DFT results

* Zn(V0.25Al0.75)2O4 (space group I41/amd, #141), disordered solid solution: r²SCAN+U mean atomic volume 10 Å³ per atom
* BaYAgTe3 (space group Cmcm): DFT (PBEsol) mean atomic volume 31 Å³ per atom; vs experiment: volume 31.42 Å³/atom (diffraction)
* La3Rh4Si2 (space group C2/m, #12): DFT (r2SCAN) mean atomic volume 21 Å³ per atom
* GeCl2Br2 (space group C2/c), at 1.5 GPa: PET-OMat-S+D3(BJ) (machine-learned potential) mean atomic volume 28 Å³ per atom